We ran r2SCAN+rVV10 on Rb2ZrSnTe4 [C2/c] and found that its formation energy from the elements is -0.94 eV atom⁻¹.

When Cs1 Fe1 P2 Zn1 [P2₁/c] is calculated with GGA-PBE, the formation energy from the elements is -0.38 eV atom⁻¹.

We ran rev-vdW-DF2 on Bi1 Br2 Ca1 [R3̄m] and found that its formation energy from the elements is -1.54 eV atom⁻¹.

Experiment gives PbTe (Fm-3m) a formation enthalpy of -16.4 kcal/mol (298 K). We ran r²SCAN on rocksalt PbTe [Fm3̄m] and found that its formation energy from the elements is -0.50 eV atom⁻¹.

When IrTeCl [Pmmn] is calculated with r2SCAN+D4, the formation energy from the elements is -0.46 eV atom⁻¹.

We ran r²SCAN on P1 Ta1 [P6̄m2] and found that its formation energy from the elements is -1.02 eV atom⁻¹.

When ZnSi3As2 [I-4m2] is calculated with r2SCAN+D4, the formation energy from the elements is -0.14 eV atom⁻¹.

We ran PET-OMAD-S (machine-learned potential) on Hf2TiN3 [I4/mmm] and found that its formation energy from the elements is -1.93 eV atom⁻¹.

We ran r²SCAN on C4 Cd1 N4 S4 Zn1 [C2] and found that its formation energy from the elements is 0.05 eV atom⁻¹.

We ran r²SCAN on N3 Sr3 V1 [Cmcm] and found that its formation energy from the elements is -1.10 eV atom⁻¹.

When C2 La1 (I4/mmm) is measured, the formation enthalpy is -17 kcal/mol (298 K). We ran r²SCAN on C2 La1 [Pa3̄] and found that its formation energy from the elements is -0.08 eV atom⁻¹.

We ran GGA-PBE on zircon-type YVO₄ and found that its formation energy from the elements is -3.03 eV atom⁻¹.

When Na1 Ni2 S3 [R3̄m] is calculated with r²SCAN, the formation energy from the elements is -0.67 eV atom⁻¹.

We ran SevenNet-0 (machine-learned potential) on Ti₂AlC MAX phase and found that its formation energy from the elements is -0.78 eV atom⁻¹.

We ran GGA-PBE on C3 Cr3 Mn4 [P6₃mc] and found that its formation energy from the elements is -0.08 eV atom⁻¹.

We ran r2SCAN+rVV10 on LiSr2CuAs2 [P-6m2] and found that its formation energy from the elements is -1.07 eV atom⁻¹.

We ran GGA-PBEsol on Fe2 Si2 Zr1 [I4/mmm] and found that its formation energy from the elements is -0.75 eV atom⁻¹.

We ran r²SCAN on Be1 N1 O2 P1 [Cc] and found that its formation energy from the elements is -2.08 eV atom⁻¹.

When Sr5 Tl3 [I4/mcm] is calculated with r²SCAN, the formation energy from the elements is -0.41 eV atom⁻¹.

In experiments on O3 W1 (monoclinic, P21/c), the formation enthalpy is -842.7 kJ/mol (298 K). When O3 W1 [P6₃/m] is calculated with r²SCAN, the formation energy from the elements is -2.18 eV atom⁻¹.

We ran GGA-PBEsol on Ca4Ag4Al [I4/mmm] and found that its formation energy from the elements is -0.29 eV atom⁻¹.

When Ho4 In2 O9 [C2/m] is calculated with r²SCAN, the formation energy from the elements is -3.22 eV atom⁻¹.

We ran r²SCAN on Cs2PdBr4 [Cmce] and found that its formation energy from the elements is -1.39 eV atom⁻¹.

We ran r²SCAN on Er1 K3 O3 [C2/m] and found that its formation energy from the elements is -2.16 eV atom⁻¹.

We ran MACE-MPA-0 (machine-learned potential) on Al1 N2 V1 [P4̄m2] and found that its formation energy from the elements is -0.96 eV atom⁻¹.

We ran r²SCAN on NaScW2O8 [C2/c] and found that its formation energy from the elements is -2.68 eV atom⁻¹.

We ran GGA-PBE on Al1 Li1 Se2 [I4̄2d] and found that its formation energy from the elements is -1.10 eV atom⁻¹.

We ran r2SCAN+rVV10 on Rb2 S2 [P6̄2m] and found that its formation energy from the elements is -1.10 eV atom⁻¹.

We ran rev-vdW-DF2 on Lu2O2Se [P63/mmc] and found that its formation energy from the elements is -3.17 eV atom⁻¹.

We ran GGA-PBE on Al5 In1 N6 [Cm] (remark: doubtful: it includes the strain energy of another functional's geometry) and found that its formation energy from the elements is -1.10 eV atom⁻¹.

In experiments on Ag3SbS3 (R3c), the formation enthalpy is -141 kJ/mol (at 298 K, by electromotive force measurements). When pyrargyrite Ag₃SbS₃ is calculated with r2SCAN+rVV10, the formation energy from the elements is -0.20 eV atom⁻¹.

We ran r²SCAN on Sb3 Se1 Zr5 [P6₃/mcm] and found that its formation energy from the elements is -0.96 eV atom⁻¹.